HSE06 gives SrLaCuS3 [Cmcm] (-1.6% uniaxial strain along [010]) a theoretical band gap E<sub>g</sub> of 2.3 eV. Experiment gives unstrained SrLaCuS3 (alloy, Pnma) a band gap of 1.86 eV (diffuse reflectance).
r²SCAN gives tetragonal SrRhN [P4<sub>2</sub>/mmc, No. 131] a theoretical band gap E<sub>g</sub> of 0.0 eV.
vdW-DF2 gives tetragonal Ir<sub>2</sub>Co<sub>4</sub>AlGa<sub>5</sub> [I4/mmm, No. 139] a theoretical band gap E<sub>g</sub> of 0.0 eV.
HSE06 gives monoclinic PdPoBr<sub>2</sub> [P2<sub>1</sub>/m, No. 11] a theoretical band gap E<sub>g</sub> of 0.9 eV.
r²SCAN predicts that tetragonal YScAu<sub>4</sub> [P4/mmm, No. 123] has a theoretical band gap E<sub>g</sub> of 0.0 eV.
HSE06 predicts that trigonal Ga<sub>2</sub>Al<sub>4</sub>P<sub>5</sub>As [P3m1, No. 156] has a theoretical band gap E<sub>g</sub> of 2.0 eV.
HSE06 gives rhombohedral TlAgF<sub>4</sub> [R-3m, No. 166] a theoretical band gap E<sub>g</sub> of 1.5 eV.
HSE06 gives tetragonal MgGeSb<sub>2</sub> [I-42d, No. 122] a theoretical band gap E<sub>g</sub> of 1.0 eV.
HSE06 predicts that a random alloy of Ni0.083Ca0.917Nb2O6 [Pbcn] has a theoretical band gap E<sub>g</sub> of 5.0 eV.
r²SCAN gives RbOsO3 [#194] a theoretical band gap E<sub>g</sub> of 1.0 eV.
TM predicts that monoclinic C<sub>10</sub>H<sub>18</sub> [P2<sub>1</sub>/c, No. 14] (at 0.5 GPa) has a theoretical band gap E<sub>g</sub> of 6.1 eV.
r2SCAN+rVV10 gives tetragonal SrNiSn<sub>2</sub>Ge [I4mm, No. 107] a theoretical band gap E<sub>g</sub> of 0.0 eV.